double perovskite Cs2NaFeCl6 (Fm-3m, no. 225) by r²SCAN+U+rVV10 => vibrational free energy at 50 K 25 meV per atom, vibrational free energy at 100 K 19 meV per atom, vibrational free energy at 200 K -6 meV per atom, vibrational free energy at 298 K -42 meV per atom, vibrational free energy at 600 K -196 meV per atom, vibrational free energy at 1000 K -460 meV per atom
zinc-blende CdTe (F-43m), +1.5% shear strain between [001] and [110] by DFT-HSE06 => calculated VBM–CBM gap 1.5 eV; vs lab value: unstrained CdTe (sphalerite, F-43m): band gap 1.5 eV (at Γ)
Fm-3m Co2MnSi(211) on C2/m As2Te3(100) by r²SCAN+rVV10 => minimum interfacial distance 2.24 Å, interfacial dipole energy -0.304 eV
TiCrAs (P-62m) by r²SCAN+SOC => MAE per unit volume 0.18 MJ/m³, magneto-crystalline anisotropy energy E_MCA 0.050 meV per magnetic atom, anisotropy field 0.83 T, hardness parameter κ 0.87, upper limit of the energy product 59 kJ/m³, spin magnetization μ₀M 0.54 T
anti-CdI2-type Ti2O (P-3m1), -2% uniaxial strain along [1-100] by HISS => calculated VBM–CBM gap 0.0 eV
Tl2Nb6VCl18 (thallium niobium vanadium chloride) (R-3, no. 148), 600 K by r²SCAN+U => median MFP of heat-carrying phonons 0.74 nm, thermal-conductivity-weighted median phonon group velocity 0.88 km/s, κ-weighted median phonon relaxation time 1.0 ps
Gd5V2O12 (gadolinium vanadium oxide) (C2, no. 5) by r²SCAN+U => highest lattice vibrational frequency 782 cm^-1, highest LO phonon frequency at Γ 762 cm^-1, first moment of the normalized phonon density of states 334 cm^-1, Debye temperature θD from the average phonon frequency 641 K, widest phononic band gap 0 cm^-1, ZPE 62.2 meV per atom
cubic Sc2O3 (Ia-3) by GW (G₀W₀@r²SCAN) => calculated minimum direct band gap 6.51 eV, renormalisation factor Z at the valence-band maximum 0.77, quasiparticle renormalization factor Z at the CBM 0.80; vs lab value: band gap 6.3 eV
Li2GaAlS4 (lithium gallium aluminum sulfide) (I-4, no. 82) by DFT-HSE06 => calculated minimum direct band gap 4.59 eV, ρ 2.48 g cm⁻³, formation energy with respect to competing phases 2 meV per atom
Bi2Te2Se/hafnium nitride bromide vdW heterojunction by r²SCAN+rVV10 => binding energy Eb 13.3 meV/Å^2, interlayer distance 3.60 Å, interface dipole potential step 0.0944 eV
Zn-Al compound Zn7Al (I4/mmm, no. 139) by DFT-r2SCAN => N(EF) 0.29 per eV per atom
Ba3MnMo2O9 (barium manganese molybdenum oxide) (C2, no. 5) by r²SCAN+U => average Ba Bader charge 1.60 e, average Mn Bader charge 1.57 e, average Mo Bader charge 2.59 e, average O Bader charge -1.28 e
A15 Nb3Sn (Pm-3n, no. 223), V_Nb^{0} center, Nb-rich conditions by DFT-r2SCAN => defect formation energy 2.0 eV
Fe-Co compound Fe3Co7 (C2/m, no. 12) by DFT-r2SCAN => formation energy per atom -0.1 eV/atom
IrGe4 (iridium germanide) (P3_121, no. 152), Y_Ir center, substituted fraction x = 1/6 by rMS-RPBEl (remark: doubtful: it includes the strain energy of another functional's geometry) => energy of substitution 1.8 eV
MgCu2-type ScFe2 by DFT-r2SCAN => largest local moment 2.46 μB, magnetic polarization J 0.89 T, absolute value of the spin polarization at EF 30 %, ferromagnetic stabilization energy relative to the lowest competing magnetic order 151 meV per magnetic atom; vs lab value: ScFe2 (P63/mmc): net moment 0.967 μB/atom (at 4.2 K, by magnetometry)
LaYRh2In4 (C2/m), at 1.5 GPa by DFT-r2SCAN => longest Rh–X distance (X = first-shell neighbor) 3.225 Å, relative volume variation -1.615 %
Ba10Sn5Te14S6 (Pm, no. 6) by r²SCAN+rVV10 => calculated direct band gap with SOC 1.72 eV
TiRhAs (titanium rhodium arsenide) (Pnma, no. 62), compare: structure by LDA against the same structure relaxed again => ΔE (LDA) relative to the lower-lying structure reported for this attempt -28 meV per atom
Lu4Zr3O12 (P-1) by r²SCAN shifted to the HSE06 gap => n(589 nm) at 53° from the b axis 2.02, refractive index n at 35° from [100] (λ = 589 nm) 2.05, n(589 nm) at 37° from the b axis 2.06
Ba2Al3Si (Pmm2) by DFT-r2SCAN => calculated VBM–CBM gap 0.0 eV
Ti6Pb2O (titanium lead oxide) (P-3m1, no. 164), (0001) surface, top layer half a layer of O, then Pb by DFT-r2SCAN => average surface stress (fxx + fyy)/2 (positive in tension) 1.0 N/m
Ca2AsI (R-3m, no. 166) by DFT-HSE06 => calculated minimum direct band gap 2.64 eV, ρ 3.74 g cm⁻³, formation energy with respect to competing phases -37 meV per atom
o-HfO2 (Pca2_1, no. 29), nearest-neighbor Y_Hf–H_i pair by DFT-HSE06 => metastable charge-state transition level (0/-) referenced to the VBM 5.69 eV, metastable charge-state transition level (0/-) under the CBM 0.39 eV, metastable charge-state transition level (-/2-) referenced to the VBM 2.46 eV, metastable charge-state transition level (-/2-) under the CBM 3.62 eV
LaRu2Sb2 (P4/nmm) by DFT-r2SCAN => CIE L* 75, CIELAB a* 0.00, b* 10, C* value in CIELAB color space 10
Sr-Pt-Au compound Sr2Pt2Au (C2/c, no. 15) by DFT-r2SCAN => formation energy per atom -0.9 eV/atom
crystalline ScVC2 on a-ZrO2, with 2 O/nm² at the interface by r²SCAN with HSE06 band edges (remark: a learned potential made the glass; doubtful) => φBp 4.327 eV
Au-Zn-Al compound Au7Zn2Al2 (Imm2, no. 44) by DFT-r2SCAN => bare conduction-electron plasma energy Ep 6.72 eV, unscreened plasma energy (minimum over polarisation directions) 5.79 eV, localized surface plasmon resonance quality factor −ε1/ε2 at 633 nm 1.0, solar absorptance of an opaque sample 22 %, fraction of daylight transmitted by a 10-nm-thick film 23 %, width of the photon-energy range with hyperbolic dispersion 0.00 eV
Ba7H12F2 (P-6) by DFT-r2SCAN => energy separation ΔE to the next valence band 0.00 eV
SrGa4(112) [I4/mmm]/alumina(100) [C2/m] stack by r²SCAN+rVV10 (remark: this method failed a lab check: work of separation) => W_sep 0.43 J/m^2
AlSiO3 (P-31m, no. 162) by r²SCAN+SOC => hole-band spin splitting 0.00 meV, linear-in-k valence-band spin-splitting parameter 0.00 eV Å, spin splitting of the conduction band 0.00 meV, k-linear conduction-band spin-splitting coefficient 0.00 eV Å
La3Zn2As6 (lanthanum zinc arsenide) (C2/m, no. 12) by DFT-HSE06 => calculated VBM–CBM gap 0.0 eV